Computed values

According to HSE, TlCs2Cl5 (I4mm, No. 107) has a calculated direct band gap of 3.699 eV and a hole effective mass (harmonic mean over directions) of 2.786 m_e. According to DFT-LDA, GaTlSSe (P3m1, No. 156) (uniaxial strain ∥ [1-100]: +2.25%) has a calculated direct band gap of 0.244 eV. According to DFT-LDA, GeSi2 (Pmna) has a calculated direct band gap of 0.340 eV. According to BLYP+D3, K2MgGeS4 (I-42m) has a calculated direct band gap of 2.480 eV. According to r²SCAN+D3(BJ), MoNaLiSe4 (I-4, No. 82) (remark: doubtful: it relaxed to a cell whose proportions differ from the given one's by over 8%) has a calculated direct band gap of 1.621 eV. According to DD-PBE0, BeSrSbH (P3m1, No. 156) (uniaxial strain ∥ [0001]: -1.5%) has a calculated direct band gap of 2.710 eV. At the DD-r²SCANH level, PbSnBa2O6 (C2/m, No. 12) (uniaxial strain ∥ [100]: -1%) shows a calculated direct band gap of 2.032 eV. According to HSE, the (100) surface of Sr2HgAsSb (Cmc21) (6.9 Å film) has a calculated direct band gap of 1.447 eV. According to HSE, ordered Ge0.625Si0.375 (Cm, No. 8) has a calculated direct band gap of 1.306 eV. At the HSE06+D3 level, C8H4N2S2 (P21/c) (at 1.5 GPa) shows a calculated direct band gap of 3.760 eV and a hole effective mass (harmonic mean over directions) of 2.273 m_e. At the B3LYP level, ordered Cd0.5Hg0.5S0.5Se0.5 (Ima2, No. 46) ((001) plane strained biaxially by +1%) shows a calculated direct band gap of 1.115 eV. According to HSE, ordered AlP0.25As0.5Sb0.25 (P-4m2, No. 115) has a calculated direct band gap of 1.665 eV. According to r²SCAN+SOC, KAgZn3O4 (Cm) (+2.4% biaxial strain in the (010) plane) has a calculated direct band gap of 0.591 eV. At the GW (G0W0 from HSE06) level, BiMgCaCl (R-3m, No. 166) shows a calculated direct band gap of 2.318 eV. According to HISS, a lanthanum yttrium sulfide(0 0 1) slab (P21/m, No. 11) (15.6-Å-thick slab) has a calculated direct band gap of 2.420 eV. At the DFT-LDA level, C16H4Cl4N4 (P-1) (at 6 GPa) shows a calculated direct band gap of 1.354 eV. At the DSH level, CaTiF6 (C2/m) shows a calculated direct band gap of 11.72 eV. At the HSE level, InCsSe (Cmcm, No. 63) shows a calculated direct band gap of 0.193 eV. According to HSE06+D3, C4H12Ag2N4O8Pt (P21/c, No. 14) (under 2 GPa) has a calculated direct band gap of 2.619 eV. According to HISS, a (11-20) surface slab of ZnKP (film thickness ~10 Å, plane indexed on the ordered lattice, Na replacing the outermost K atoms) has a calculated direct band gap of 2.162 eV. At the HSE level, MgSc2SiN4 (I-42m) shows a calculated direct band gap of 4.107 eV. Experimentally, unstrained TaLaN2O (alloy, Imma) has a band gap of 2.0 eV (optical measurement). At the HSE level, TaLaN2O (Fmmm, No. 69) (under uniaxial strain of +3% in the [100] direction, other dimensions fixed) shows a calculated direct band gap of 1.601 eV, a hole effective mass (harmonic mean over directions) of 2.084 m_e, an E_strained − E_unstrained of 13.54 meV/atom and an applied uniaxial stress (σ > 0 for tension) of 10.99 GPa. According to vdW-DF2, cesium diuranate (C2/m, No. 12) has a calculated direct band gap of 1.550 eV. According to HSEsol, a CdBeSe2(1 1 0) slab (I-42d, No. 122) (4.0-Å-thick slab) has a calculated direct band gap of 3.579 eV. At the evGW@r²SCAN level, aluminum oxybromide (Pmmn, No. 59) shows a calculated direct band gap of 7.997 eV. According to DSH, PbSrO2 (P-3m1, No. 164) (at the lattice parameters of BaSrO2) has a calculated direct band gap of 2.346 eV. At the M06 level, TiGeO4 (I-4m2, No. 119) ((001) plane strained biaxially by -2%) shows a calculated direct band gap of 4.843 eV. At the HSE level, Ba3Se2Te (P-3m1, No. 164) (at the lattice parameters of Pb3Se2Te) shows a calculated direct band gap of 1.993 eV. As measured, unstrained CeO2 (fluorite, Fm-3m) has a smallest direct gap of 3.37 eV (powder, diffuse reflectance). According to M05, ceria (CeO2) (Fm-3m, No. 225) (uniaxial strain ∥ [001]: +1.5%) has a calculated direct band gap of 4.493 eV. At the HISS level, ordered BeZnS1.5Te0.5 (Amm2, No. 38) (under 4 GPa) shows a calculated direct band gap of 3.007 eV. At the GGA-PBEsol level, Mg2Zn2SeTe3 (P-4m2) shows a calculated direct band gap of 1.578 eV. At the GGA-PBEsol level, Sn3NO4F3 (R3) shows a calculated direct band gap of 1.697 eV.